Simulation summary

r2SCAN predicts that LiTb₄Ni (space group Cmc2₁) (remark: 4f moments left out) has a largest atomic moment of 0.10 μB, a magnetisation of 0.02 T, a size of the spin polarisation at Fermi level of 7 % and a lead of parallel spins over the best other order of 15 meV per magnetic atom.
r2SCAN+U gives VSi₂O₆ (space group C2/c) (remark: the magnetic order is undecided) a largest atomic moment of 0.79 μB, a magnetisation of 0.11 T and a lead of parallel spins over the best other order of 0.0 meV per magnetic atom.
r2SCAN+U predicts that MnTiO₄ (space group Cmmm) has a largest atomic moment of 2.61 μB, a magnetisation of 0.00 T and a lead of parallel spins over the best other order of -5.9 meV per magnetic atom.
r2SCAN predicts that Ca₂AuAs₂ (space group P-6m2) (remark: the magnetic order is undecided) has a largest atomic moment of 0.34 μB, a magnetisation of 0.05 T, a size of the spin polarisation at Fermi level of 44 % and a lead of parallel spins over the best other order of 0.0 meV per magnetic atom.
r2SCAN gives Fe₃Pt₅ (space group Ibam) a largest atomic moment of 3.41 μB, a magnetisation of 1.19 T, a size of the spin polarisation at Fermi level of 46 % and a lead of parallel spins over the best other order of 83 meV per magnetic atom.
r2SCAN gives Mg5FeRh6 (space group Immm) a largest atomic moment of 3.45 μB, a magnetisation of 0.00 T, a size of the spin polarisation at Fermi level of 0.00 % and a lead of parallel spins over the best other order of -48 meV per magnetic atom.
r2SCAN+U predicts that Li4V5O10 (space group P-1) has a largest atomic moment of 1.45 μB, a magnetisation of 0.00 T and a lead of parallel spins over the best other order of -29 meV per magnetic atom.
r2SCAN+rVV10 gives V₃Se₅ (space group C2/m) a largest atomic moment of 1.88 μB, a size of the spin polarisation at Fermi level of 98 % and a lead of parallel spins over the best other order of 13 meV per magnetic atom.
r2SCANh gives Sr₇Mg₁₆MnP₁₆ (space group Cm) (remark: the magnetic order is undecided) a largest atomic moment of 4.51 μB, a magnetisation of 0.00 T and a lead of parallel spins over the best other order of 0.0 meV per magnetic atom.
r2SCAN predicts that MnSb2O6 (space group P-31m) has a largest atomic moment of 4.32 μB, a magnetisation of 0.00 T and a lead of parallel spins over the best other order of -7 meV per magnetic atom. Experimentally, it has a saturation moment per atom of 0.5444 μB (powder, in a saturating field, 2.4 K, pulsed-field magnetisation up to 25 T). Experimentally, MnSb2O6 (P321) has an ordered moment of 4.12 μB (for Mn, 6 K, neutron powder diffraction).
r2SCAN predicts that NbMnC (space group P4/nmm) has a largest atomic moment of 3.01 μB, a magnetisation of 0.00 T, a size of the spin polarisation at Fermi level of 0.00 % and a lead of parallel spins over the best other order of -273.7 meV per magnetic atom.
r2SCAN gives Gd₃O₄ (space group C2/m) (remark: the magnetic order is undecided) a largest atomic moment of 7.00 μB, a magnetisation of 0.15 T, a size of the spin polarisation at Fermi level of 28 % and a lead of parallel spins over the best other order of -6 meV per magnetic atom.
r2SCAN predicts that V4MnFe2 (space group I4/mmm) has a largest atomic moment of 2.51 μB, a magnetisation of 0.37 T and a size of the spin polarisation at Fermi level of 9 %.
r2SCAN gives Mo₂MnB₄ (space group Immm) a largest atomic moment of 3.22 μB, a magnetisation of 0.00 T, a size of the spin polarisation at Fermi level of 0.00 % and a lead of parallel spins over the best other order of -99 meV per magnetic atom.
r2SCAN+rVV10 gives In₂VAsSe₆ (space group P2₁/m) (remark: the magnetic order is undecided) a largest atomic moment of 1.85 μB, a magnetisation of 0.09 T, a size of the spin polarisation at Fermi level of 64 % and a lead of parallel spins over the best other order of 0.0 meV per magnetic atom.
r2SCAN predicts that Gd₁₆O₂₅ (space group R3) (remark: the magnetic order is undecided) has a largest atomic moment of 6.86 μB, a magnetisation of 2.03 T and a lead of parallel spins over the best other order of 1 meV per magnetic atom.